First-principles data

We ran GGA-PBEsol on Li2ICl (space group P4/mmm) and found that its Θ$_D$ (elastic) is 263.9 K.

We ran r²SCAN on rhombohedral Ag$_3$ReO$_5$ (space group R$\bar{3}$, no. 148) and found that its formation energy from the elements is -0.84 eV per atom.

We ran GGA-PBE on TiVGa (space group Cmcm) and found that its total magnetic moment per atom is 0.00 μB/atom.

When cubic K$_3$TlF$_6$ (space group Pn$\bar{3}$, no. 201) is calculated with HSE, the calculated energy band gap is 5.79 eV.

When Zr2N2Se (space group P-3m1) is calculated with r²SCAN, the formation energy from the elements is -1.88 eV per atom.

When trigonal ordered Mg$_{0.5}$Zn$_{0.5}$Se (space group P3m1, no. 156) (+1% (0001) biaxial strain) is calculated with PBEsol+D3, the volume per atom is 24.3 Å³/atom.

We ran GGA-PBE on GaAl5P6 (space group P3m1) and found that its lowest Γ-point phonon frequency excluding acoustic modes (imaginary reported as negative) is 60.65 1/cm, its orientationally averaged electronic relative permittivity ε$_r$,∞ is 8.530, its n$_{avg}$ (long-wavelength limit, mean over directions) is 2.921 and its linear birefringence (e-ray index minus o-ray index) is -0.012.

We ran GGA-PBEsol on double perovskite Ba$_2$MgWO$_6$ (space group Fm$\bar{3}$m, no. 225) and found that its lowest Γ-point phonon frequency excluding acoustic modes (imaginary reported as negative) is 117.5 1/cm, its Tr(κ$_L$)/3 at 300 K is 6.220 W m⁻¹ K⁻¹ and its direction-averaged lattice contribution to the thermal conductivity at 300 K with every element isotopically pure is 6.290 W m⁻¹ K⁻¹.

We ran r2SCAN+U on monoclinic Na$_2$CrH$_2$F$_8$ (space group C2/m, no. 12) (remark: the magnetic order is undecided) and found that its site magnetic moment (max.) is 1.63 μB, its magnetic polarization J is 0.17 T and its E(lowest non-FM order) − E(FM) is 0.0 meV per magnetic atom.

When orthorhombic MgMn$_4$CoNi$_4$ (space group Amm2, no. 38) is calculated with r²SCAN, the density is 7.19 g/cc, the decomposition energy ΔE$_d$ (compound minus competing phases) is 7 meV/atom, the cohesive energy is 4.05 eV per atom and the DOS at the Fermi level is 0.17 per eV per atom.

When tetragonal Ge$_2$SiC (space group P$\bar{4}$m2, no. 115) (+3% (001) biaxial strain) is calculated with r²SCAN, the density of electronic states g(E) within roughly 0.2 eV on either side of the Fermi level is 0.039 states/eV per atom, the elastic strain energy is 18.61 meV/atom and the average in-plane stress (tensile positive) is 5.891 GPa.

When rock salt YN (space group Fm$\bar{3}$m, no. 225) is calculated with GGA-PBE, the total magnetic moment per atom is 0.00 μB/atom.

We ran r2SCAN+rVV10 on Li4Pt3Si (space group R32) and found that its volume per atom is 14.0 Å³/atom.

When a (001)-oriented tetragonal RuPd$_2$NiGe$_2$ surface (space group P$\bar{4}$m2, no. 115) (6.5 Å thick film) is calculated with DFT-LDA, the WF is 4.86 eV.

When monoclinic Pt$_2$CrO$_6$ (space group Pm, no. 6) is calculated with r2SCAN+U, the formation energy from the elements is -1.17 eV per atom.

When orthorhombic Hg$_4$ReO$_4$ (space group Fddd, no. 70) is calculated with r²SCAN, the volume per atom is 25.2 Å³/atom.

When Sr3TiVO7 (space group I4mm) is calculated with r2SCAN+U, the total magnetic moment per atom is 0.00 μB/atom.

When orthorhombic Nb$_3$N$_5$ (space group Pnma, no. 62) is calculated with r²SCAN, the total magnetic moment per atom is 0.00 μB/atom.

We ran r2SCAN+U+rVV10, averaged at 300 K on tetragonal MnBr$_2$ (space group I$\bar{4}$2d, no. 122) and found that its average hole effective mass is 3.96 m0.

When B2 CoGa (space group Pm-3m) is calculated with GGA-PBEsol, the bulk modulus B is 201 GPa.

When zinc blende BN (at a pressure of 3 GPa) is calculated with optB88-vdW, the electron effective mass m* is 0.39 m0.

When CePtSi (space group P-6m2) is calculated with r²SCAN, the density is 9.40 g/cc, the cohesive energy is 5.95 eV per atom and the DOS at the Fermi level is 1.282 per eV per atom.

When tetragonal GeS$_2$ (space group I$\bar{4}$2d, no. 122) is calculated with r²SCAN (remark: doubtful), the direction-averaged hole mass m$_h$ (harmonic mean) is 0.639 m0.

We ran GGA-PBE on cubic InHf$_4$S$_8$ (space group F$\bar{4}$3m, no. 216) and found that its total magnetic moment per atom is 0.00 μB/atom.

We ran DFT-LDA on Ga2AlP2N (space group I-4m2) and found that its C$_{13}$ is 88.91 GPa, its C$_{33}$ is 164.2 GPa, its C$_{44}$ is 69.31 GPa, its Poisson's ratio (Voigt–Reuss–Hill average) is 0.287, its estimated Vickers hardness (empirical correlation) is 8.676 GPa and its v$_L$ (polycrystal) is 6.938 km s⁻¹.

When rhombohedral AgCoS$_2$ (space group R3m, no. 160) is calculated with r2SCAN+rVV10, the density is 5.93 g/cc and the cohesive energy is 3.95 eV per atom.

When hexagonal Li3P (space group P63/mmc) (+1.5% biaxial strain in the (11-20) plane, other dimensions held) is calculated with WC, the calculated energy band gap is 0.62 eV.

We ran MACE-MPA-0+D3(BJ) (machine-learned potential) on zinc blende HgSe (at a pressure of 4 GPa) and found that its volume per atom is 27.6 Å³/atom. In the lab, HgSe (F-43m) at ambient pressure shows a volume of 28.07 Å³/atom (diffraction).

We ran GGA-PBE on rhombohedral ordered InTe$_{0.5}$Se$_{0.5}$ (space group R$\bar{3}$m, no. 166) and found that its density is 6.36 g/cc, its decomposition energy ΔE$_d$ (compound minus competing phases) is 83 meV/atom, its cohesive energy is 2.77 eV per atom and its DOS at the Fermi level is 0.51 per eV per atom.

We ran r2SCAN+U on GaZnLiF6 (space group P-31c) and found that its formation energy from the elements is -2.88 eV per atom.

We ran GGA-PBEsol on beta-PdCu (-1% uniaxial deformation along [110]) and found that its density is 10.88 g/cc, its mean nearest-neighbour distance is 2.559 angstrom, its d$_{min}$(Cu–first shell) is 2.559 angstrom, its longest Cu–neighbour distance in the first coordination sphere is 2.569 angstrom and its average transverse strain is 0.402 %.

When tetragonal Cs$_5$Co$_2$F$_{12}$ (space group P4/m, no. 83) is calculated with r2SCAN+U, the density is 4.42 g/cc and the decomposition energy ΔE$_d$ (compound minus competing phases) is 3 meV/atom.